First-principles data

compound & space group & system & observed & functional & remark & result \\
\hline
Ba4 O10 Zr3 & I4/mmm & F atom occupying an O lattice site, site 4e at 0 0 0.21 & - & r2SCAN with HSE06 band edges & further charges may be stable & trap level Et − Ev (+/0) 4.68 eV; trap depth Ec − Et (+/0) 0.00 eV \\
Ge4 Ni2 Ti1 Zr1 & P4mm & - & - & r2SCAN+rVV10 & - & average DOS within approximately ±0.4 eV of the Fermi level 0.649 states/eV per atom \\
C₁₀H₁₃CuN₃O₆ & P1̄ & - & - & HSE06 & - & maximum absolute site-projected moment within Cu spheres 0.73 μB \\
Ge5 La2 & Cmmm & - & - & r2SCAN & - & optical dielectric constant (real part, 633 nm) 0.22; optical dielectric constant (imaginary part, 633 nm) 20 \\
Ba2 O1 Te1 & P4/nmm & hole carriers & - & r2SCAN+SOC & - & highest power factor normalised by the relaxation time at room temperature 12 ×10¹⁰ W/(m K² s); highest power factor normalised by the relaxation time at 600 K 33 ×10¹⁰ W/(m K² s); highest power factor normalised by the relaxation time at 900 K 50 ×10¹⁰ W/(m K² s) \\
Au12 In1 Zn3 & P4/mmm & - & - & r2SCAN & - & ρλ along the worst axis 11.9 ×10⁻¹⁶ Ω m² \\
Hf4BiAs2P & P-6m2 & - & - & r2SCAN & - & DOS at EF with SOC 0.21 per eV per atom \\
Hf2 Se4 Te6 Zr3 & Cm & atomically thin sheet, 2 layers & - & r2SCAN+D3(BJ) & - & energy of cleavage 0.35 J/m2 \\
Al3 Mg2 S8 Ti1 & R3̄m & - & - & r2SCAN & - & electron effective mass 1.60 m0 \\
Sr3Sn2O7 & Cmcm & electrons & - & HSE06+SOC & - & 300 K Seebeck coefficient when doped to 1e+18 carriers per cubic centimeter -377 uV/K; 300 K Seebeck coefficient when doped to 1e+19 carriers per cubic centimeter -189 uV/K; 300 K Seebeck coefficient when doped to 1e+20 carriers per cubic centimeter -58 uV/K \\
bixbyite Gd₂O₃ & - & (1 1 1) facet, terminated by 3 O over 3 O and 3 O & - & r2SCAN & - & atom-projected moment m of the Gd atoms closest to the surface 6.82 μB \\
double perovskite Sr₂CdWO₆ & P2₁/c & electrons in the conduction band & - & HSE06+SOC & - & 900 K Seebeck coefficient when doped to 1e+18 carriers per cubic centimeter -799 uV/K; 900 K Seebeck coefficient when doped to 1e+19 carriers per cubic centimeter -600 uV/K; 900 K Seebeck coefficient when doped to 1e+20 carriers per cubic centimeter -402 uV/K; 900 K Seebeck coefficient when doped to 1e+21 carriers per cubic centimeter -207 uV/K \\
BiRuSe & P21/c & - & - & HSE06+SOC & - & intrinsic conductivity normalised by the scattering time τ along the axis of highest σ at 600 K 0.0039 ×10¹⁸ per Ω m s; intrinsic conductivity normalised by the scattering time τ along the axis of highest σ at 900 K 0.099 ×10¹⁸ per Ω m s; undoped conductivity-to-relaxation-time ratio in the second most conductive principal direction at 600 K 0.0036 ×10¹⁸ per Ω m s; undoped conductivity-to-relaxation-time ratio in the second most conductive principal direction at 900 K 0.098 ×10¹⁸ per Ω m s; σ/τ (no doping, third principal direction, T = 600 K) 0.0024 ×10¹⁸ per Ω m s; σ/τ (no doping, third principal direction, T = 900 K) 0.061 ×10¹⁸ per Ω m s \\
Ge1 Se4 Sr2 & P2₁ & - & - & r2SCAN and r2SCAN+rVV10 & - & highest infrared-active longitudinal optical mode frequency 308 cm⁻¹ \\
Ni1 P1 Ta1 & Pnma & - & - & PBEsol & - & average DOS within approximately ±0.4 eV of the Fermi level 0.353 states/eV per atom \\
L10 PdAg & P4/mmm & (100) surface & - & r2SCAN & - & surface formation energy 1.39 J/m2 \\
β-cristobalite-type GeO2 & I-42d & +1% biaxial strain in the (001) plane & unstrained GeO2 (P42/mnm): volume = 9.23 Å³/atom (diffraction) & r2SCAN & - & average volume per atom 16.2 A^3/atom \\
baghdadite (Ca₃ZrSi₂O₉) & - & - & - & HSE06+D3 & - & optical dielectric constant 3.00 \\
Co1 Fe1 Mn6 & P4/mmm & - & - & r2SCAN & - & average volume per atom 12.7 A^3/atom \\
TaNbPd6 & P-6m2 & +2% biaxial strain in the (11-20) plane & - & HSEsol+SOC & - & average DOS within approximately ±0.2 eV of the Fermi level 0.385 states/eV per atom \\
NiB & Cmcm & - & - & r2SCAN & - & mean ε2 over 800–2500 nm (interband only, no Drude term) 22 \\
BaPtTeO6 & P312 & - & - & r2SCAN & signs depend on the cell's orientation & nonlinear optical coefficient d22 2.52 pm/V \\
perovskite NdScO₃(001)/orthorhombic SrSnO₃(001) interface & - & - & - & r2SCAN+rVV10 & - & W_sep 3.30 J/m2; shortest interfacial contact distance 2.06 Å; dipole potential step across the interface -0.51 eV \\
Pd5 Se1 & Cmmm & - & - & r2SCAN & - & partial DOS of Pd 4d states at EF per eV and Pd atom 0.71; partial DOS of Se 4p states at EF per eV and Se atom 0.51 \\
TaN(112̄0) (P6̄2m)/cubic ScPt₃(100) interface & - & - & - & r2SCAN+rVV10 & - & shortest interfacial contact distance 2.08 Å \\
Ni1 Ru1 Ti1 W1 & Pmmm & - & - & PBEsol & - & bulk elastic modulus 248 GPa \\
Au2N4TeSe & P-1 & P-1 order with 67% unlike pairs & - & LDA & doubtful: it includes the strain energy of another functional's geometry & total-energy difference E − E(ordered P1) -2.359 meV/atom \\
Cd1 H1 Pd3 & Pm3̄m & - & - & r2SCAN & - & Bader volume averaged over Pd sites 16.0 Å3; Bader volume averaged over Cd sites 15.0 Å3; Bader volume averaged over H sites 2.9 Å3 \\
Au1 La1 Sb1 & P6₃/mmc & Bi atom occupying a Sb lattice site, 1 in 12 & - & HSE06 & - & ΔE_sub 0.48 eV \\
Li2 O1 & Pnma & +1.6% uniaxial strain along [100] & unstrained Li2 O1 (Fm-3m): band gap = 8.0 eV & LC-ωPBE & - & computed band-gap energy 13.20 eV \\
Tl2CdSnTe4 & I-42m & - & - & r2SCAN and r2SCAN+rVV10 & - & static dielectric constant 28.3 \\
Ag2 Cd2 La1 Sb4 Sc1 & P3m1 & - & - & r2SCAN & doubtful: the gap is so narrow that the bands may be inverted & electron effective mass 0.42 m0 \\